DFT results

We ran SevenNet-l3i5 (machine-learned potential) on Cs2TeI6 in Fm-3m (+1.6% biaxial strain in the (001) plane) and found that its E$_{strained}$ − E$_{unstrained}$ is 0.738 meV atom⁻¹ and its mean in-plane stress σ$_{∥}$ (positive = tensile) is 0.143 GPa. We ran DFT (r2SCAN) on LaTiSbO$_{6}$ in C2 and found that its formation energy from the elements is -2.8 eV/atom. When RhO2 in P42/mnm is calculated with vdW-DF-C09, the formation energy from the elements is -1.1 eV/atom. In the lab, it shows a formation enthalpy of -245 kJ/mol, or -0.846 eV per atom (extrapolated from measurements at 850 to 1,050 K, at 298 K, from a solid-state electrochemical cell's emf). We ran DFT (r2SCAN) on NaVMoO$_{6}$ (sodium vanadium molybdenum oxide) in P2$_{1}$/m and found that its formation energy from the elements is -2.3 eV/atom. When K$_{2}$CuO$_{3}$ (potassium copper oxide) in Cmc2$_{1}$ is calculated with DFT (r2SCAN), the density is 2.86 g/cm³ and the E$_{coh}$ is 3.28 eV/atom. When Sc$_{2}$O$_{2}$Se in I4/mmm is calculated with DFT-PBEsol, the directionally averaged hole effective mass (harmonic mean) is 0.476 m0. We ran r²SCAN+U+rVV10 on NaMnF4 in C2/m and found that its calculated smallest direct band-gap energy E$_{g}$,dir is 2.40 eV. When Na$_{3}$TaSe$_{4}$ (sodium tantalum selenide) in I$\bar{4}$3m is calculated with hybrid DFT (HSE06), the calculated smallest direct band-gap energy E$_{g}$,dir is 2.44 eV. We ran r²SCAN+rVV10 on CsC2N3 in P1 and found that its volume is 17 A^3/atom. When LaNbO$_{2}$F$_{4}$ in P6$_{3}$/m is calculated with r²SCAN+rVV10, the formation energy from the elements is -3.8 eV/atom. When K$_{2}$NaGaP$_{2}$ (potassium sodium gallium phosphide) in Ibam is calculated with rev-vdW-DF2, the density is 2.56 g/cm³ and the energy relative to competing phases is -53 meV atom⁻¹. Experiment gives K2NaGaP2 (Ibam) a density of 2.521 g/cm³ (orthorhombic, X-ray density). When defect chalcopyrite zinc gallium telluride (fixed CdGa$_{2}$Te$_{4}$ cell) is calculated with DFT-PBEsol, the calculated direct gap E$_{g}$,dir is 0.968 eV. In the lab, unstrained ZnGa2Te4 (defect chalcopyrite, I-4) shows a band gap of 1.35 eV (298 K). We ran PET-OMat-S+D3(BJ) (machine-learned potential) on ScInGaN$_{3}$ (scandium indium gallium nitride) in P3m1 (remark: without LO-TO splitting) and found that its top zone-centre optical mode is 614 cm-1. When LiYPtPb in F-43m is calculated with DFT-PBE, the density is 10.31 g/cm³, the energy relative to competing phases is 32 meV atom⁻¹, the E$_{coh}$ is 4.31 eV/atom and the DOS at the Fermi level is 0.01 per eV per atom. We ran VASP (PBEsol) on GaAs with 10^16.5 zinc dopant atoms per cubic centimetre, synthesized at 800 °C with the anion share set to 0.05 and found that its log₁₀ of the valence-band hole concentration in cm⁻³ is 17.18, its log10(compensating charge concentration [cm^-3]) is 12.37, its common logarithm of the solubility per cubic centimeter is 20.14 and its supersaturation in energy terms is -1.10 eV. We ran PW91 on calcite calcium carbonate (under biaxial strain of -0.8% in the (0001) plane) and found that its calculated band gap is 5.0 eV.